Rh2Pt3Cu (P4/mmm) was studied in r2SCAN, where its magnitude of the spin contribution to the rhodium magnetic moment in the presence of SOC equals 0.71 μ_B.
ZrP2S6 (P42/m) was studied in r2SCAN, where its r.m.s. amplitude of thermal vibration of Zr along the c-axis at T = 298 K equals 0.088 Å, its root-mean-square displacement of zirconium perpendicular to the c axis at 298 K equals 0.113 Å, its r.m.s. amplitude of thermal vibration of P along the c-axis at T = 298 K equals 0.091 Å, its root-mean-square displacement of phosphorus perpendicular to the c axis at 298 K equals 0.113 Å, its r.m.s. amplitude of thermal vibration of S along the c-axis at T = 298 K equals 0.117 Å and its root-mean-square displacement of sulfur perpendicular to the c axis at 298 K equals 0.134 Å.
In the lab, CoO (Fm-3m) shows a volume of 9.71 Å³/atom (diffraction). Within PET-OMat-S (machine-learned potential), rock-salt CoO (Fm-3m) (remark: not the ground state) is found to have a mean atomic volume of 10 Å^3/atom.
Ba24MnZr5O36 (P-3) was studied in a learned potential, harmonic, on a structure that the potential relaxed and DFT didn't, where its lowest zone-center optical phonon frequency (MLIP, imaginary shown as negative) equals 49 cm⁻¹, its highest Γ-point phonon frequency without LO-TO splitting (machine-learning potential) equals 590 cm⁻¹, its MLIP-predicted frequency of the softest cell-doubling mode (negative for an unstable mode) equals 31 cm⁻¹, its frequency of the most unstable phonon mode with a machine-learned interatomic potential (negative, or 0 if all modes are stable) equals 0 cm⁻¹, its highest phonon wavenumber calculated with a machine-learning force field equals 590 cm⁻¹ and its mean phonon frequency ⟨ω⟩ (MLIP) equals 241 cm⁻¹.
Within HSE06+SOC, n-type conduction in ordered BeGeAs0.5P1.5 (C2) is found to have a highest power factor normalised by the relaxation time at 300 K with a Seebeck coefficient of magnitude no less than 100 microvolts per K of 5.6 ×10¹⁰ W/(m K² s) and a highest power factor normalised by the relaxation time at 600 K with a Seebeck coefficient of magnitude no less than 100 microvolts per K of 25 ×10¹⁰ W/(m K² s).
Mg2Sc3Cu (P4/mmm) was studied in MACE-MPA-0 (machine-learned potential), where its lowest zone-center optical phonon frequency (negative if imaginary) equals 79.17 cm⁻¹.
Within r2SCAN+rVV10, SnLa4SbTe2 (P2/m) is found to have a bulk modulus of 56 GPa.
Within r2SCAN+SOC, n-type conduction in AuBaSb (P63/mmc) (remark: The undoped crystal's own electrons and holes change the coefficient by 10 μV/K or more up to 10¹⁹ per cm³ at 300 K, up to 10²⁰ at 600 K and up to 10²⁰ at 900 K, and the second set's often at heavier doping and lower temperature too. Those values, of which some even have their sign reversed, hang on the overlap, and on giving electrons and holes the same relaxation time. r2SCAN can close a real gap) is found to have a thermoelectric power at 300 K and a carrier density of 1e+18 cm⁻³ of 16 μV/K, a thermoelectric power at 300 K and a carrier density of 1e+20 cm⁻³ of -46 μV/K and a thermoelectric power at 300 K and a carrier density of 1e+21 cm⁻³ of -29 μV/K.
Within r2SCAN+U, BaCaVF6 (P-31c) is found to have a m*_DOS (electrons) of 0.35 m_0, a N_c at 300 K of 5.3e+18 cm⁻³, a ΔE to next CB (same spin) of 1.06 eV, an exchange splitting between the conduction band minima of the two spin channels of 0.19 eV, a valence-band density-of-states effective mass of 42 m_0 and a N_V (300 K) of 6.8e+21 cm⁻³.
Within r2SCAN, Cu2La2O2SeS (P4mm) is found to have a largest ω_LO among the polar modes of 551 cm⁻¹.
Within HSE06+SOC, hole transport in Ta2Ba2O7 (C2/m) is found to have a thermoelectric power at 300 K and a carrier density of 1e+18 cm⁻³ of 693 μV/K, a thermoelectric power at 300 K and a carrier density of 1e+19 cm⁻³ of 495 μV/K, a thermoelectric power at 300 K and a carrier density of 1e+20 cm⁻³ of 299 μV/K and a thermoelectric power at 300 K and a carrier density of 1e+21 cm⁻³ of 120 μV/K.
a (1 1 0)-oriented NiPt3Fe2 surface (P4/mmm) (t_film = 5.7 Å) was studied in PBEsol, where its E_vac − E_F equals 5.2 eV.
Within MS-PBEl, La2PtAu (R3m) is found to have a DOS within ~0.2 eV of E_F of 0.584 states/eV per atom and a mean magnitude of the group velocity on the Fermi surface of 3.623 10⁵ m/s.
Within r2SCAN+rVV10, Au2Ba5N2 (C2/m) is found to have a Fermi-level density of states of 0.28 per eV per atom.
Within r2SCAN, A15 V3Sn (Pm-3n) (-0.5% uniaxial strain along [110]) is found to have a lowest zone-center optical phonon frequency (negative if imaginary) of 92.75 cm⁻¹.
Within r2SCAN, LaMgCuIn (F-43m) is found to have a G of 20.5 GPa, an E-modulus of 54.9 GPa, a Poisson's coefficient ν of 0.34, a calculated density of 6.03 g/cm³, a bulk modulus of 57.8 GPa and a universal anisotropic index of 0.06.
Within HSE06, an O self-interstitial in a-O57.14Al28.57Mg14.29 (site-averaged) (remark: this method missed its lab check; a learned potential made the glass; only 3 of 6 sites gave a value) is found to have an unrelaxed charge transition level from E_VBM, -2 → -1 in the -2 geometry of 0.46 eV and an unrelaxed charge transition level, energy below E_CBM, -2 → -1 in the -2 geometry of 4.72 eV.
C5H3BrN2O2 (P1) (pressure: 4 GPa) was studied in LDA (remark: doubtful), where its orientationally averaged effective hole mass (harmonic average) equals 1.296 m_0.
Within r2SCAN+rVV10, SiAs4Te8 (F-43m) is found to have a G of 9 GPa and an E-modulus of 26 GPa.
Within r2SCAN, with independent particles, Pt7Mn (Fm-3m) is found to have a 365 nm k value of the film of 3.11 and a film refractive index at 365 nm of 1.80.
The 193Ir Mössbauer parameters of IrSCl (P3m1) was studied in r2SCAN+rVV10, where its isomer shift at Ir nuclei with respect to a metallic Ir absorber equals -0.80 mm/s.
Ga3Y4Si (Pmm2) was studied in r2SCAN, where its G equals 54.0 GPa, its E-modulus equals 131 GPa, its Poisson's coefficient ν equals 0.22, its calculated density equals 5.27 g/cm³, its bulk modulus equals 77.0 GPa and its universal anisotropic index equals 0.30.
Np2TlF8 (C2/m) was studied in HSE06, where its calculated smallest direct gap equals 0.35 eV.
Within HSE06, brownmillerite Sr2In2O5 (Ima2) is found to have a calculated smallest direct gap of 2.36 eV, a calculated density of 5.75 g/cm³ and a ΔE vs. competing phases of 28 meV/atom.
Within r2SCAN, YCo2 (P6/mmm) (remark: metallic, and in good metals electrons carry most of the heat) is found to have a Pugh's ductility index (B/G) of 2.16, a longitudinal sound velocity of 5.15 km s⁻¹, a shear sound velocity of 2.76 km s⁻¹, a Debye velocity of 3.08 km s⁻¹, a Debye temp. of 353 K and a minimal lattice thermal conductivity (k_min) of 0.88 W m-1 K-1.
Within r2SCAN, CuYCaTeS2 (Cmcm) is found to have an energy above the convex hull of 65 meV/atom, a cohesive energy E_c of 4.73 eV atom⁻¹, a calculated density of 4.34 g/cm³ and an E_form (SOC) of -1.685 eV atom⁻¹.
Within HSE06, a randomly substituted solid solution of Zn0.378Pb0.622Se (Fm-3m) (remark: The cell didn't keep the structure that is given, since its atoms moved up to 1.2 Å from their sites, so its values are those of a distorted form) is found to have a calculated band gap with SOC of 1.36 eV.
Nb3Rh2Pt (P4/mmm) was studied in r2SCAN, where its EFG V_zz (Rh) equals 3.47 ×10²¹ V/m² and its EFG asymmetry (Rh) equals 0.00.
Within r2SCAN+U+rVV10, VMoO5 (P1) is found to have a J_s of 0.13 T.
Within PET-OMat-S (machine-learned potential), Al2GaIrSc3Ge2 (Amm2) is found to have a mean atomic volume of 18 Å^3/atom.
Within r2SCAN+rVV10, the tetragonal TiH2(101)/hexagonal La(0001) interface is found to have a work per unit area to separate the interface into two free surfaces of 2.02 J/m2, a minimum distance across the interface d_min of 2.37 Å and a work function of the film minus that of the substrate of 0.71 eV.
GaSiAsSe (P3m1) was studied in r2SCAN+rVV10, where its in-plane (ab) electron effective mass equals 0.42 m_0 and its electron effective mass along c equals 0.34 m_0.